Calculated properties

C<sub>15</sub>H<sub>13</sub>Cl<sub>3</sub>N<sub>3</sub>NdO (P-1) was studied in r2SCAN+rVV10 (remark: 4f levels left out), where its E<sub>hull</sub> equals 191 meV/atom and its D<sub>calc</sub> equals 2.06 g/cm3.
Within r²SCAN, LaMoN3 (Pm) is found to have a calculated minimum direct band gap of 1.26 eV.
CaFe<sub>2</sub>O<sub>4</sub> (calcium ferrite) (R-3m) was studied in r²SCAN, where its bulk modulus K equals 144 GPa. In the lab, CaFe2O4 (Pnma) shows a bulk modulus of 181 GPa (synchrotron powder diffraction in a diamond anvil cell).
Within optB88-vdW, K<sub>2</sub>CoF<sub>2</sub>Br<sub>2</sub> (C2/m) (ε<sub>biax</sub> = +2% in the (001) plane, all other strains zero) is found to have a magnetic moment of 0.43 μ_B/atom.
Within HSEsol, Mn2Zr2CSi2 (I4/mmm) (remark: doubtful: the run may have ended in a false, metastable or unconverged electronic or spin state) is found to have a magnetic moment of 0.45 μ_B/atom.
Within r²SCAN, MgV<sub>4</sub>Se<sub>8</sub> (C2/m) is found to have a J<sub>s</sub> of 0.26 T.
ZnMn2Se4 (Fd-3m) was studied in r²SCAN, where its second-order elastic constant C<sub>11</sub> equals 78.0 GPa, its second-order elastic constant C<sub>12</sub> equals 63.6 GPa and its second-order elastic constant C<sub>44</sub> equals 34.3 GPa.
Within r²SCAN, NaAuS<sub>4</sub>O<sub>14</sub>(001) surface (P2<sub>1</sub>/c) (O termination above O, S, O, O and O) is found to have a γ<sub>surf</sub> of 0.17 J/m^2.
Within HSE06, a Co substitutional on Al (Co<sub>Al</sub>) in a-Al<sub>25</sub>Si<sub>12.5</sub>O<sub>62.5</sub> (at.%) (⟨…⟩ over sites) (remark: this method failed its lab check; a learned potential made the glass; HSE06 spreads holes too much in silica) is found to have a Hubbard correlation energy U_eff of the center with charge -1 of 3.39 eV.
TaVGe (Imma) (-2.4% uniaxial strain along [100]) was studied in MS0, where its density of states within about 0.2 eV of the Fermi energy equals 0.625 states/eV per atom.
Conduction electrons in Sn<sub>2</sub>GeF<sub>8</sub> (C2/m) was studied in r2SCAN + spin-orbit coupling, where its highest power factor normalised by the relaxation time at room temperature equals 27 ×10¹⁰ W/(m K² s), its highest power factor normalised by the relaxation time at 600 K equals 55 ×10¹⁰ W/(m K² s) and its highest power factor normalised by the relaxation time at 900 K equals 70 ×10¹⁰ W/(m K² s).
Within HSE06 + spin-orbit coupling, holes in K4GeO4 (P-1) (remark: The holes are so heavy that they may hop rather than move in bands, which the calculation assumes) is found to have a Seebeck coefficient (1e+18 cm⁻³ doping, 300 K) of 729 μV K⁻¹, a Seebeck coefficient (1e+19 cm⁻³ doping, 300 K) of 531 μV K⁻¹, a Seebeck coefficient (1e+20 cm⁻³ doping, 300 K) of 334 μV K⁻¹ and a Seebeck coefficient (1e+21 cm⁻³ doping, 300 K) of 149 μV K⁻¹.
Valence-band holes in IrSbSe<sub>4</sub> (C2/m) was studied in r2SCAN + spin-orbit coupling (remark: The undoped crystal's own electrons and holes change the coefficient by 10 μV/K or more up to 10¹⁸ per cm³ at 600 K and up to 10¹⁹ at 900 K, and the second set's often at heavier doping and lower temperature too. Those values hang on the gap, and on giving electrons and holes the same relaxation time. r2SCAN usually makes a gap too narrow. HSE06 gives these bands a gap of 0.95 eV), where its Seebeck coefficient (1e+18 cm⁻³ doping, 900 K) equals 98 μV K⁻¹, its Seebeck coefficient (1e+19 cm⁻³ doping, 900 K) equals 310 μV K⁻¹, its Seebeck coefficient (1e+20 cm⁻³ doping, 900 K) equals 308 μV K⁻¹ and its Seebeck coefficient (1e+21 cm⁻³ doping, 900 K) equals 156 μV K⁻¹.
Within r²SCAN, Y<sub>2</sub>Ni<sub>5</sub>Si<sub>3</sub> (Ibam) is found to have an orbital-resolved DOS at E<sub>F</sub> for Y 4d (eV⁻¹ per Y atom) of 0.56, an orbital-resolved DOS at E<sub>F</sub> for Ni 3d (eV⁻¹ per Ni atom) of 0.55 and an orbital-resolved DOS at E<sub>F</sub> for Si 3p (eV⁻¹ per Si atom) of 0.37.
The (101) facet of K<sub>3</sub>Nb(O<sub>2</sub>)<sub>4</sub> (potassium tetraperoxoniobate) (I-42m) was studied in r²SCAN, where its valence band maximum below the vacuum level equals 4.09 eV.
CdCN<sub>2</sub> (cadmium cyanamide) (R-3m) (uniaxial strain ∥ [11-20]: +1.5%, transverse dimensions constant) was studied in PBEsol, where its lowest zone-center optical phonon frequency (negative if imaginary) equals 177.2 cm⁻¹, its mean high-frequency relative permittivity equals 4.606 and its long-wavelength index of refraction (isotropic average) equals 2.146.
Within rev-vdW-DF2, Sr<sub>2</sub>Pb<sub>4</sub>O<sub>4</sub>BrCl<sub>3</sub> (P1) (-2% equibiaxial strain in (001)) is found to have a m<sub>h</sub>* (harmonic average over directions) of 2.542 m_e, an E<sub>strained</sub> − E<sub>unstrained</sub> of 3.557 meV/atom and an average in-plane normal stress (+ tensile, − compressive) of -1.054 GPa.
Within HLE17, an As substitutional on S (As<sub>S</sub>) (next to 3 Ba and 3 Ca) in Ba<sub>2</sub>CaS<sub>3</sub> (P-3m1) (1 out of 12) is found to have a net μ<sub>spin</sub> per cell of 0.995 μB and a largest local spin magnetic moment μ<sub>spin</sub> of 0.389 μB.
Ti<sub>4</sub>VFe<sub>3</sub> (P4/mmm) was studied in r²SCAN, where its magnetic moment equals 0.00 μ_B/atom.
Within r²SCAN, SrAm<sub>2</sub>(PO<sub>4</sub>)<sub>2</sub> (R-3m) is found to have a formation energy from the elements of -2.99 eV/atom.
V6FeRu5 (Immm) was studied in r²SCAN, where its ħω_p equals 4.22 eV, its rms electron group velocity at E<sub>F</sub> equals 3.04 ×10⁵ m/s, its product of resistivity and mean free path equals 9.25 ×10⁻¹⁶ Ω m², its smallest principal plasma frequency equals 3.85 eV, its plasma frequency along the direction where it is highest equals 4.43 eV and its product of resistivity and electron mean free path along the most favourable axis equals 8.01 ×10⁻¹⁶ Ω m².
Within r²SCAN, SrLa<sub>4</sub>Pt<sub>4</sub> (I4/m) is found to have a second-order elastic constant C<sub>11</sub> of 78.6 GPa, a second-order elastic constant C<sub>12</sub> of 31.8 GPa, a second-order elastic constant C<sub>13</sub> of 33.0 GPa, a second-order elastic constant C<sub>33</sub> of 113 GPa, a second-order elastic constant C<sub>44</sub> of 16.2 GPa and a second-order elastic constant C<sub>66</sub> of 20.2 GPa.
Within rVV10, a 2D form of Ta<sub>2</sub>Mo<sub>3</sub>S<sub>10</sub> (Cm) (1 layer thick) is found to have a calculated band gap E<sub>g</sub> of 0.00 eV.
The (0001) facet of SbAs (antimony arsenide) (R-3m) was studied in r2SCAN+D4, where its WF equals 4.04 eV.
PtRhF<sub>6</sub> (P-1) was studied in r²SCAN, where its maximum integrated spin magnetization within an atomic sphere equals 0.52 μB.
Within r²SCAN, Zr<sub>4</sub>BN (Imma) is found to have an unscreened intraband plasma energy of 2.61 eV, a minimum unscreened plasma energy over polarizations of 2.42 eV, a lowest plasmon excitation energy of 16.08 eV, a −ε<sub>1</sub>/ε<sub>2</sub> at 633 nm of 0.24, an opaque-surface solar absorptance α<sub>sol</sub> of 45 % and a fraction of daylight transmitted by a 10-nm-thick film of 35 %.
Ag2CdSiTe3Se (Cm) was studied in r2SCAN+rVV10, where its modulus of rigidity (G) equals 13.8 GPa, its Young's modulus equals 37.6 GPa, its Poisson ratio equals 0.37, its D<sub>calc</sub> equals 5.77 g/cm3, its modulus of hydrostatic compression equals 46.4 GPa and its universal anisotropic index equals 0.77.
GdIrSi3 (I4mm) was studied in PBEsol, where its D<sub>calc</sub> equals 8.510 g/cm3, its average nearest-neighbor distance ⟨d<sub>NN</sub>⟩ equals 2.480 angstrom, its unit-cell parameter a equals 4.164 angstrom, its lattice parameter c equals 9.760 angstrom and its avg. NN distance at the Gd site (17 neighbors) equals 3.206 angstrom.
Within LDA, Al<sub>3</sub>P<sub>2</sub>Sb (I-4m2) (uniaxial strain ∥ [001]: +2%, transverse dimensions constant) is found to have a calculated minimum direct band gap of 1.096 eV.
Within r2SCAN+rVV10, PbIBr (lead bromide iodide) (Pnma) is found to have a Pb root mean square displacement (1D RMSD) at 298 K of 0.168 angstrom, an I root mean square displacement (1D RMSD) at 298 K of 0.142 angstrom and a Br root mean square displacement (1D RMSD) at 298 K of 0.137 angstrom.
BaHfGeO<sub>5</sub> (C2/c) was studied in r²SCAN, where its m<sub>e</sub>*[010] equals 0.43 m_e, its electron m* at 15° relative to [101] equals 0.44 m_e and its electron m* at 11° relative to [10−1] equals 0.61 m_e.
Au<sub>2</sub>O<sub>2</sub>(SO<sub>4</sub>) (Pc) was studied in r²SCAN, where its V/N equals 13.5 Å³/atom.